How well do first-principles methods describe cubic VN?

Density: calculated: r2SCAN+rVV10 6.09 g/cm³; GGA-PBEsol 6.37 g/cm³; r²SCAN 6.23 g/cm³; GGA-PBE 6.176 g/cm³ | measured: 6.102 g/cm³ (NaCl type, X-ray density); 6.13 g/cm³ (rock-salt (B1), theoretical density from lattice constant)
Heat capacity at 300 K: calculated: r²SCAN 39.6 J/(K mol VN) | measured: 38 J/(mol K) (heat capacity, rock salt); 38.02 J/(mol K) (heat capacity, 298.15 K)
Volume: calculated: PW91 8.779 Å³/atom; r2SCAN0 9.23 Å³/atom; OFR2 8.55 Å³/atom; revTPSS 8.68 Å³/atom; PBE+U 9.46 Å³/atom; HSE 8.402 Å³/atom; GFN1-xTB (tight binding) 8.304 Å³/atom; GGA-PBEsol 8.466 Å³/atom; rVV10 8.98 Å³/atom; GGA-PBE 8.731 Å³/atom; vdW-DF3-opt2 8.58 Å³/atom; LDA 8.273 Å³/atom; PBE0 9.15 Å³/atom; r²SCAN 8.655 Å³/atom | measured: 8.79 Å³/atom (diffraction); 8.82 Å³/atom (293 K, diffraction); 8.77 Å³/atom (diffraction)
Band gap: calculated: HSE 0.00 eV; GGA-PBEsol 0.00 eV; TPSS 0.00 eV; r2SCANh 0.91 eV; AM05 0.00 eV; LDA 0.00 eV; MN12-L 0.00 eV; r²SCAN 0.00 eV; PBE0 2.07 eV; r2SCAN-L 0.00 eV; v2-sregTM 0.00 eV; GGA-PBE 0.00 eV; r2SCAN+rVV10 0.00 eV; WC 0.00 eV | measured: 0 eV (NaCl type, a metal, no gap)
Thermal expansion at 300 K: calculated: r²SCAN 4.8 10⁻⁶/K | measured: 8.1 10⁻⁶/K (294 to 1366 K, approximate); 8 10⁻⁶/K; 9.2 10⁻⁶/K (B1); 9.7 10⁻⁶/K (298 to 1000 K, lattice parameters against temperature)
Young's modulus: calculated: GGA-PBE 408.9 GPa; AM05 440.1 GPa; PBE+D3 434 GPa; r2SCAN0 503 GPa; r²SCAN 447.6 GPa; HSE 474 GPa; optPBE-vdW 410.1 GPa; MACE-MPA-0 (machine-learned potential) 254.5 GPa; HSEsol 489 GPa; WC 438.6 GPa; LDA 467.2 GPa; optB88-vdW 407 GPa; GGA-PBEsol 444.1 GPa; PBE0 476 GPa | measured: 380 GPa (cubic, 298 K); 357 GPa (NaCl type)
Debye temperature: calculated: GGA-PBE 819.5 K; HSEsol 915 K; r²SCAN 856.2 K; PET-MAD-S 1.6 (machine-learned potential) 678.8 K; B3LYP 872 K; HSE 908 K; optPBE-vdW 821.8 K; GGA-PBEsol 848.3 K; BEEF-vdW 777 K; PW91 824.9 K; revPBE+D3 840 K; LDA 867.5 K; rev-vdW-DF2 819 K; PBE+U 767 K | measured: 420 K (calorimetric); 527 K (NaCl type, 298 K, diffraction, X-ray Debye-Waller factors)
Lattice constant a: calculated: r2SCAN+D3 4.128 Å; PBE0 4.183 Å; r2SCAN+D4 4.133 Å; revPBE 4.143 Å; SCAN 4.151 Å; LDA 4.042 Å; GGA-PBE 4.118 Å; r²SCAN 4.106 Å; HSE 4.182 Å; rev-vdW-DF2 4.099 Å; LAK 4.2 Å; BLYP 4.179 Å; optB88-vdW 4.116 Å; GGA-PBEsol 4.076 Å | measured: 4.13 Å (B1 (rock-salt), approximate composition); 4.139 Å (face centred cubic); 4.14 Å (cF8)
Shear modulus: calculated: LDA 181.6 GPa; optB86b-vdW 164 GPa; revPBE+D3 175 GPa; GGA-PBEsol 172.8 GPa; HSE06+D3 210 GPa; PET-OMAD-S (machine-learned potential) 153.4 GPa; optPBE-vdW 160.2 GPa; HSE 197 GPa; PET-MAD-S 1.6 (machine-learned potential) 108.6 GPa; r²SCAN 175.1 GPa; BEEF-vdW 145 GPa; GGA-PBE 159.2 GPa; B3LYP 179 GPa; PBE0 198 GPa | measured: 159 GPa (isotropic average); 142 GPa (NaCl type)
Cohesive energy: calculated: GGA-PBE 6.3 eV/atom; r²SCAN 5.95 eV/atom; the RPA on formation and cohesion (on PBE's orbitals) 5.98 eV/atom; r2SCAN+rVV10 6.16 eV/atom | measured: 6.25 eV per atom (rock-salt); 6.24 eV per atom (cubic, atomization enthalpy at 298 K, thermochemical cycle)